1. TaIrCuGa in F-43m: r²SCAN (remark: elastically unstable) elastic stiffness constant C11 210 GPa, elastic stiffness constant C12 233 GPa, elastic stiffness constant C44 84.6 GPa
2. RbSmS2(0001)/Mg3Nb6O11(10-10) junction: r2SCAN+rVV10 with HSE06 band edges (remark: 4f levels left out) valence-band edge of the film above that of the substrate 0.508 eV, conduction-band edge of the film above that of the substrate 2.42 eV
3. GaAlP2 in R3m, Ga vacancy: HSE06 (remark: further charges may be stable) E(3+/2+) - E_VBM 0.18 eV, E_CBM - E(3+/2+) 2.08 eV, E(2+/+) - E_VBM 0.33 eV, E_CBM - E(2+/+) 1.93 eV, E(+/2-) - E_VBM 1.22 eV, E_CBM - E(+/2-) 1.04 eV
4. ScZrNi10 in Pmmm: r²SCAN Sc 3d contribution to N(EF) in states per eV per Sc atom 0.30, Zr 4d contribution to N(EF) in states per eV per Zr atom 0.50, Ni 3d contribution to N(EF) in states per eV per Ni atom 0.66
5. ScHo2Na3Te6 in C2/m: r2SCAN+rVV10 shifted to the HSE06 gap (remark: 4f levels left out) theoretical E_onset − Eg 0.76 eV, direct absorption edge (α = 10 μm⁻¹) 2.57 eV, direct optical absorption coefficient α at λ = 589 nm 0.00 per μm, ideal solar cell efficiency for a 0.5 μm thick absorber with direct absorption only 9.0 %
6. BaGe4O9 in P321, Al(Ge) center, site 1a at 0 0 0: r2SCAN with HSE06 band edges (remark: The perfect crystal gains by a distortion that a defect or a carrier set off in another calculation, so it is probably unstable at 0 K, and these numbers are for the undistorted form) acceptor ionization energy (0/-) 1.66 eV, E_CBM - E(0/-) 3.54 eV
7. C7H8N2OS2 in P-1: r2SCAN+rVV10 E above hull 300 meV/atom, E_coh per atom 4.59 eV/atom, crystallographic density Dx 1.57 g/cm3
8. CaPt3P in P4/nmm: r²SCAN plasma frequency 3.66 eV, vF,rms 4.51 ×10⁵ m/s, product of resistivity and mean free path 17.8 ×10⁻¹⁶ Ω m², ωp,min 3.37 eV, ωp,max 4.18 eV, product of bulk resistivity and mean free path (ρ0λ) along the optimal axis 13.0 ×10⁻¹⁶ Ω m²
9. AlInZnSe4 in I-4, at 600 K: r2SCAN+rVV10 cubic force at classical thermal amplitudes (% of harmonic) 26, 100 × τ_4ph⁻¹/τ_total⁻¹ for heat-carrying modes 16, percentage contribution of tunneling to thermal conductivity 4
10. wolframite-type VInO4 in P2/c, Al(In) center, 1 in 4: SOGGA11 (remark: doubtful: it includes the strain energy of another functional's geometry) substitution energy E_sub -2.75 eV
11. Al2CuZr in P4/mmm: SCAN heat of formation -0.48 eV/atom
12. AgIn2 in Fm-3m: OFR2 electronic density of states near the Fermi level (within about 0.4 eV) 0.385 states/eV per atom
13. PtBa2O2F2 in I4/mmm: SCAN+rVV10 theoretical electronic band gap 0.00 eV
14. K2Hg3Ge2S8 in C2: r2SCAN+rVV10 cV(298 K) 0.317 J/(g K)
15. RbCuCl3 in Pbcn: r2SCAN+U+rVV10 atomic volume 24.7 Å^3/atom [measured: volume = 25.63 Å³/atom (diffraction)]
16. Sr7H12Br2 in P-6: r²SCAN Kurtz–Perry effective second-harmonic generation coefficient dKP 0.47 pm/V, maximum SHG coefficient d for parallel pump and harmonic polarizations 0.69 pm/V, Miller's rule coefficient Δ 0.022 pm/V
17. NiCu2O4 in C2/c: r2SCAN+U E above hull 143 meV/atom, crystallographic density Dx 6.11 g/cm3
18. CdPb4S2Se3 in R-3m: MS-PBEl conduction-band effective mass 0.15 m₀
19. Zn2NaK3F9 in P-3m1: HSE06 largest unsigned sphere-projected magnetic moment among zinc sites 0.15 Bohr magnetons, largest unsigned sphere-projected magnetic moment among fluorine sites 0.10 Bohr magnetons
20. V3MgO8 in P2_1/c: r2SCAN+U shear modulus 45.8 GPa, elastic modulus 120 GPa, Poisson's coefficient ν 0.31, crystallographic density Dx 3.40 g/cm3, hydrostatic bulk modulus 99.3 GPa, universal elastic anisotropy index 0.49 [measured: V3MgO8 (orthorhombic): density = 3.39 g/cm³ (observed density)]
21. K2YbMgP2 in P-4m2: HSE06 theoretical min. direct gap 1.57 eV, theoretical Eg^SOC 1.00 eV, theoretical direct gap Eg,dir with spin-orbit coupling included 1.07 eV
22. RhRuSrGe2 in I-4m2: r²SCAN Vzz at the Sr nucleus -7.06 ×10²¹ V/m², electric field gradient asymmetry η at the strontium nucleus 0.00, Sr quadrupolar coupling constant CQ (absolute value) 52.0 MHz, frequency of the uppermost Sr NQR line 8.67 MHz, Vzz at the Ru nucleus 1.76 ×10²¹ V/m², electric field gradient asymmetry η at the ruthenium nucleus 0.00
23. Zn4CdSe5 in I-4m2, Fe(Zn) center, site 4e at 0 0 0.39: r2SCAN with HSE06 band edges E(+/0) - E_VBM 0.76 eV, donor ionization energy (+/0) 1.36 eV
24. Au4Hf3Ge2 in P-62m: r²SCAN reflectance at 450 nm 52 %, reflectance at 550 nm 46 %, reflectance at 633 nm 45 %, reflectance at 650 nm 45 %
25. Cd3BeSe4 in P-43m, (110) surface, ending in Se over 2 Cd, from the bulk band edges: HSE06 E_vac − E_CBM 4.14 eV
26. MgNa2B4N4H20 in I4_1/a: r²SCAN Vzz at the N nucleus -6.33 ×10²¹ V/m², electric field gradient asymmetry η at the nitrogen nucleus 0.50, N quadrupolar coupling constant CQ (absolute value) 3.13 MHz, frequency of the uppermost N NQR line 2.73 MHz
27. AuCo3Sb12 in R-3: HSE06 largest unsigned sphere-projected magnetic moment among cobalt sites 1.00 Bohr magnetons
28. C8H20N2O2Sn in Aea2: r2SCAN+rVV10 conduction-band effective mass 1.70 m₀
29. Ba3Zn4Ga2 in C2/m: r²SCAN bulk elastic modulus 34 GPa
30. PtLa2Ba in R-3m: HSE06 frequency of the lowest Γ-point optical mode (negative values denote imaginary frequencies) 16.58 cm-1
31. PaPbF7 in P2_1/m: r2SCAN shifted to the HSE06 gap refractive index at 589 nm for light polarized along b 1.72, refractive index for 589 nm light polarised at an angle of 15° to the a-axis 1.72, n at 589 nm along the indicatrix axis 18° from the crystallographic c axis 1.73
32. BaNiTeO6 in P312: r2SCAN+U shifted to the HSE06 gap long-wavelength limit of the optical refractive index n∞ 2.12, ion-clamped dielectric constant 4.51, index of refraction at 589 nm 2.26, zero-frequency electronic birefringence Δn(0) 0.169, birefringence at a wavelength of 589 nm 0.232, Abbe number Vd 9.7